Computed values

crystal & space group & system & experiment & theory & remark & result \\
\hline
Zr3AlN & Cmcm & +3% uniaxial strain along [010] & - & LDA & - & mean density of states in a window of roughly ±0.2 eV centred on EF 0.670 states/eV per atom; total energy per atom referenced to zero strain 7.266 meV/atom; stress along the uniaxial loading direction (positive for tension) 4.242 GPa \\
MoOCl3 & P21/c & - & - & r2SCAN+U+rVV10 & - & critical temperature for antiferromagnetic order 7.1 K; mean-field ordering temperature 14 K; θCW 13 K; energy width of the spin-wave spectrum 14 meV; spin-wave velocity along the fastest direction 0.80 km/s; lowest magnon propagation speed 0.33 km/s \\
ordered BaRhSn₀.₅Si₀.₅ & P4mm & - & - & r2SCAN+rVV10 & - & number of 5p electrons per tin atom in filled states 3.2; DOS-weighted average of E − EF over occupied Sn 5p states -2.60 eV; number of 3p electrons per silicon atom in filled states 3.0; DOS-weighted average of E − EF over occupied Si 3p states -3.06 eV \\
Na₃Co(CO₃)(PO₄) & P2₁ & - & - & r2SCAN+U shifted to the HSE06 gap & - & direct absorption onset at α = 1 μm⁻¹ 4.89 eV; theoretical blueshift of the absorption onset from the bandgap 0.01 eV; direct absorption onset at α = 10 μm⁻¹ 6.49 eV; α_dir(589 nm) 0.00 per μm; ideal solar cell efficiency for a 0.5 μm thick absorber with direct absorption only 0.0 % \\
Mg₂CuAg₅ & Pbam & - & - & r2SCAN & - & free-carrier plasma frequency 8.19 eV; square root of the mean-square Fermi velocity 12.4 ×10⁵ m/s; ρλ 9.38 ×10⁻¹⁶ Ω m²; ħω_p,min 8.12 eV; maximum Drude plasma frequency 8.29 eV; resistivity–mean free path product along the best axis 9.16 ×10⁻¹⁶ Ω m² \\
CaY5Ag4 & P4/mmm & - & - & r2SCAN & - & mean net atomic charge of Ca from Bader analysis 1.10 e; mean net atomic charge of Y from Bader analysis 1.18 e; mean net atomic charge of Ag from Bader analysis -1.76 e \\
SrRu(BO3)2 & R-3 & - & - & r2SCAN & - & number of 4d electrons per ruthenium atom in filled states 5.9; occupied Ru 4d band center relative to the valence band maximum -3.76 eV; number of 2p electrons per boron atom in filled states 1.0; occupied B 2p band center relative to the valence band maximum -6.24 eV; number of 2p electrons per oxygen atom in filled states 5.0; occupied O 2p band center relative to the valence band maximum -4.66 eV \\
Ag₃TcCl₈ & C222 & - & - & r2SCAN+rVV10 & - & formation energy -0.80 eV atom⁻¹ \\
Y2MgPdO6 & P21/c & - & - & r2SCAN with spin–orbit coupling & - & spin-splitting energy ΔE (VB) 0.00 meV; linear spin-splitting coefficient for holes 0.00 eV Å; conduction-band spin splitting Δc 0.00 meV; spin-splitting coefficient αCB 0.00 eV Å \\
layered LiVO₂ & - & - & - & PBE0 & - & characteristic Debye temperature Θ 699 K \\
Cs₃Bi₂Cl₉ & P-3m1 & - & - & r2SCAN+rVV10 & - & band gap pressure coefficient -101 meV/GPa; theoretical band-gap deformation potential dE_g/d ln V 1.60 eV; theoretical hydrostatic deformation potential of the lowest direct gap (dE/d ln V) 1.60 eV; bulk modulus of elasticity 15.8 GPa \\
BaAl2(P2O7)2 & P-1 & electrons & - & r2SCAN with spin–orbit coupling & - & maximum power factor divided by relaxation time at 300 K 3.2 ×10¹⁰ W/(m K² s); maximum power factor divided by relaxation time at 600 K 8.0 ×10¹⁰ W/(m K² s); maximum power factor divided by relaxation time at 900 K 12 ×10¹⁰ W/(m K² s) \\
Sc₆HfZr₂ & C2/m & - & - & r2SCAN & - & elastic constant C44 35.2 GPa; elastic constant C55 32.5 GPa; elastic constant C66 35.2 GPa; elastic constant C15 -1.2 GPa; elastic constant C25 6.8 GPa; elastic constant C35 -3.3 GPa \\
Ba₅Ti₂N₆ & P-1 & at 300 K & - & r2SCAN & - & median free path ℓ of the phonons that carry heat 19 nm; κ-weighted median phonon speed 2.1 km/s; median relaxation time of heat-carrying phonons 8.4 ps \\
Y₆SbAs₂P₃ & C2/m & - & - & r2SCAN & - & volume per atom 24.6 A^3/atom \\
costibite CoSbS & Pmn21 & - & - & r2SCAN & - & net spin moment 0.00 μB/atom \\
Y₂In₂GaN₅ & R-3m & -1.5% biaxial strain in the (10-10) plane & - & HSE06 & - & volume per atom 12.4 A^3/atom \\
LaRh₂Zn₃ & P6/mmm & - & - & SevenNet-l3i5 (machine-learned potential) & - & softest optical mode frequency at q = 0 (negative if unstable) 46.67 cm-1 \\
amorphous Ti51Hf26Nb18Al5 & - & - & - & r2SCAN & a learned potential made the glass & mass per unit volume 7.875 g/cm^3; average CN 12.243; mean bond length 2.975 angstrom; ΔE_form 0.095 eV atom⁻¹ \\
Ag₅Sn & R32 & - & - & PBEsol & - & mean density of states in a window of roughly ±0.2 eV centred on EF 0.264 states/eV per atom; G_VRH 28.88 GPa; polycrystalline Young's modulus (Hill) 79.53 GPa; C11 146.9 GPa; C12 105.6 GPa; C13 74.31 GPa \\
LiSn₂N₃ & Cmc2₁ & - & - & r2SCAN & - & formation energy -0.13 eV atom⁻¹ \\
RuCu₅Zn₆ & Immm & - & - & r2SCAN & - & nearest-neighbour Cu–Zn distance 2.52 angstrom; nearest-neighbour Ru–Zn distance 2.55 angstrom \\
Hf₅NiRu₄ & P4/mmm & - & - & r2SCAN & - & net spin moment 0.00 μB/atom \\
BiSbTe₃ (2L) & - & - & - & r2SCAN+rVV10 & this method failed a lab check: work of separation & W_sep 0.310 J m-2 \\
BaZnOTe & P6₃mc & - & - & r2SCAN & - & formation energy -1.84 eV atom⁻¹ \\
Ti₄Ni₄In₂BiSb & I-4 & -1.5% biaxial strain in the (001) plane, other dimensions held & - & r2SCAN & - & softest optical mode frequency at q = 0 (negative if unstable) 93.98 cm-1 \\
ordered Hg₀.₅Cd₀.₅Te & P3₂21 & - & - & HSE06+D3 & - & theoretical smallest direct gap 1.44 eV; crystal density 8.02 g/cm^3 \\
Ga₂Al₅As₄Sb₃ & R3m & - & - & HSE06 & - & theoretical E_gap 0.54 eV \\
Sc2Zr3Fe2 & C2/m & at 300 K & - & r2SCAN & metallic, and in good metals electrons carry most of the heat; the lattice part leaves out scattering by electrons, so may be too high & lattice thermal conductivity 5.6 W/mK; isotopically pure lattice thermal conductivity 5.7 W/mK; lattice thermal conductivity of a polycrystal with 100 nm grains 4.2 W/mK; lattice thermal diffusivity 2.8 mm²/s; ρc_v 1.98 MJ/(m³ K); anharmonic phonon linewidth as a percentage of phonon frequency (weighted by heat capacity) 0.86 \\
GeI₂ & Fddd & - & GeI2 (P-3m1): band gap = 2.59 eV (optical measurement) & HSE06 & - & theoretical E_gap 2.46 eV \\
(001) Mg₃N₂ surface & Pbcn & - & - & r2SCAN & - & surface formation energy 1.61 J m-2 \\
ordered HgS₀.₂₅Se₀.₅Te₀.₂₅ & P2/m & - & - & r2SCAN & doubtful & mean density of states in a window of roughly ±0.2 eV centred on EF 0.473 states/eV per atom \\